Calculated properties

Formula, Space group, Case, experiment, Functional, Result
CaBeSi, P63/mmc, -, -, DFT-PBE, mass density 2.25 g/cm³; E_coh 3.74 eV/atom; N(E_F) 0.28 per eV per atom
WMo2Rh6Zn, Amm2, -, -, DFT-r2SCAN, mass density 12.39 g/cm³; E_coh 5.54 eV/atom; N(E_F) 0.78 per eV per atom
KAgBr3, "C2/m, monoclinic", -, -, r2SCAN+rVV10, mass density 4.35 g/cm³; decomposition energy (negative if stable) 9 meV/atom; E_coh 2.71 eV/atom; N(E_F) 0.20 per eV per atom
V11FeB8, "P2/m, monoclinic", -, -, DFT-r2SCAN, mass density 6.03 g/cm³; decomposition energy (negative if stable) 17 meV/atom; E_coh 6.04 eV/atom; N(E_F) 0.36 per eV per atom
LaYBiO2, "C2/m, monoclinic", -, -, r2SCAN+rVV10, mass density 7.20 g/cm³; decomposition energy (negative if stable) -1 meV/atom; E_coh 6.34 eV/atom; N(E_F) 0.07 per eV per atom
BaZn2, "P6/mmm, hexagonal", -, -, DFT-r2SCAN, mass density 5.26 g/cm³; E_coh 1.86 eV/atom; N(E_F) 0.69 per eV per atom
Th2NiAs2Po4, "Amm2, orthorhombic", -, -, r2SCAN+rVV10, mass density 9.91 g/cm³; E_coh 4.52 eV/atom; N(E_F) 0.275 per eV per atom
VOsP, "Pnma, orthorhombic", -, -, DFT-r2SCAN, mass density 11.16 g/cm³; decomposition energy (negative if stable) -9 meV/atom; E_coh 6.02 eV/atom; N(E_F) 0.18 per eV per atom
WBe2, "Fd-3m, cubic", -, WBe2 (P63/mmc): density = 10.744 g/cm³ (X-ray density), DFT-r2SCAN, mass density 10.76 g/cm³; decomposition energy (negative if stable) -101 meV/atom; E_coh 5.51 eV/atom; N(E_F) 0.10 per eV per atom
K2MnSe2, "Ibam, orthorhombic", -, -, DFT-r2SCAN, mass density 3.22 g/cm³; decomposition energy (negative if stable) -39 meV/atom; E_coh 3.30 eV/atom
Na8Cd3S7, Imm2, -, -, DFT-r2SCAN, mass density 2.74 g/cm³; decomposition energy (negative if stable) 47 meV/atom; E_coh 2.90 eV/atom
Lu3C4I2, "C2/m, monoclinic", -, -, r2SCAN+rVV10, mass density 7.84 g/cm³; decomposition energy (negative if stable) 63 meV/atom; E_coh 6.01 eV/atom; N(E_F) 0.18 per eV per atom
MgPdI6, "P312, trigonal", -, -, optB86b-vdW, mass density 5.18 g/cm³; decomposition energy (negative if stable) 37 meV/atom
PbNi3Mn4O12, "Im-3, cubic", -, -, DFT-r2SCAN, mass density 6.90 g/cm³; decomposition energy (negative if stable) 145 meV/atom; E_coh 4.80 eV/atom
D022-TiGa3, -, -, "a = 3.789, c = 8.734 Å (diffraction)", DFT-PBEsol, mass density 7.018 g/cm³; mean nearest-neighbour distance 2.649 angstrom; lattice parameter along the a axis 3.746 angstrom; c-axis lattice parameter 8.670 angstrom; mean Ga-site bond distance (CN = 12) 2.793 angstrom
NbVCl4, "P2/c, monoclinic", -, -, r2SCAN+U+rVV10, mass density 3.68 g/cm³; decomposition energy (negative if stable) 240 meV/atom
Ba2PrNbO6, P21/c, -, Ba2PrNbO6 (Fm-3m): density = 6.462 g/cm³, DFT-r2SCAN, mass density 6.25 g/cm³; decomposition energy (negative if stable) -20 meV/atom
W15Pd3In2, "P4/mmm, tetragonal", -, -, DFT-r2SCAN, mass density 16.96 g/cm³; decomposition energy (negative if stable) 108 meV/atom; E_coh 6.87 eV/atom; N(E_F) 0.53 per eV per atom
Na2CdO2, P42/nmc, -, -, DFT-r2SCAN, mass density 4.21 g/cm³; decomposition energy (negative if stable) 106 meV/atom; E_coh 3.02 eV/atom
Hf4OsCu3, "P4/mmm, tetragonal", -, -, DFT-PBE, mass density 13.23 g/cm³; decomposition energy (negative if stable) 36 meV/atom; E_coh 5.84 eV/atom; N(E_F) 0.85 per eV per atom
ThMnCoSn2, "I4/mmm, tetragonal", -, -, DFT-r2SCAN, mass density 9.13 g/cm³; E_coh 4.38 eV/atom; N(E_F) 0.519 per eV per atom
LiZnNiF6, P42nm, -, -, r2SCAN+U, mass density 4.32 g/cm³; decomposition energy (negative if stable) 17 meV/atom
SrReO3, "Pnma, orthorhombic", -, -, DFT-r2SCAN, mass density 8.40 g/cm³; E_coh 5.78 eV/atom
Y2Rh3B2, Cmcm, no spin, -, DFT-r2SCAN, mass density 7.70 g/cm³; E_coh 6.04 eV/atom; N(E_F) 0.43 per eV per atom
AgTe3, "C2, monoclinic", -, -, DFT-r2SCAN, mass density 5.52 g/cm³; decomposition energy (negative if stable) 58 meV/atom; E_coh 2.40 eV/atom
Pb3InTe4, "Fm-3m, cubic", -, -, r2SCAN+rVV10, mass density 7.75 g/cm³; decomposition energy (negative if stable) 33 meV/atom; E_coh 3.19 eV/atom
CsNaLu3F11, "P-6m2, hexagonal", -, -, DFT-PBE, mass density 5.49 g/cm³; decomposition energy (negative if stable) 107 meV/atom; E_coh 5.32 eV/atom
GdBeB, P63/mmc, -, -, DFT-r2SCAN, mass density 6.72 g/cm³; E_coh 4.85 eV/atom; N(E_F) 0.50 per eV per atom
AgVF7, "C2/c, monoclinic", -, -, DFT-r2SCAN, mass density 3.32 g/cm³; decomposition energy (negative if stable) 107 meV/atom; E_coh 3.81 eV/atom
LaMgIn, P-62m, -, -, DFT-r2SCAN, mass density 5.36 g/cm³; decomposition energy (negative if stable) -48 meV/atom; E_coh 3.22 eV/atom; N(E_F) 0.14 per eV per atom
A-type La2O3, -, -, "density = 6.51 g/cm³ (approximate), cohesive energy = 7.052 eV per atom (heats of formation)", DFT-r2SCAN, mass density 6.58 g/cm³; decomposition energy (negative if stable) -448 meV/atom; E_coh 6.96 eV/atom
IrAsTe, "P2_13, cubic", -, "IrAsTe (pyrite type, Pa-3): density = 11.19 g/cm³ (298 K, X-ray density)", DFT-r2SCAN, mass density 10.98 g/cm³; decomposition energy (negative if stable) -52 meV/atom; E_coh 4.59 eV/atom